- triclinic FrSnS3 (francium tin sulfide) (P-1, no. 2): r2SCAN+rVV10 calculated bandgap energy 2.05 eV
- hexagonal Nb7Fe6B8 (niobium iron boride) (P6/m, no. 175): r²SCAN logarithmic derivative of the magnetic moment with respect to volume 3.56, bulk modulus 232 GPa
- BaZr4Te8 (R-3m): r2SCAN+rVV10 ρλ product along the least favorable axis 540 ×10⁻¹⁶ Ω m²
- tetragonal Na2H4BO4Cl (P4/nmm, no. 129): GGA-PBEsol calculated density 2.136 g/cm3, mean distance to the closest neighbouring atom 1.368 Å, unit cell dimension a 7.220 Å, cell parameter along the c axis 4.779 Å, average of the 4 shortest interatomic distances from the B site 1.486 Å [observed: density = 2.076 g/cm³ (teepleite, measured specific gravity), a = 7.26, c = 4.847 Å (diffraction)]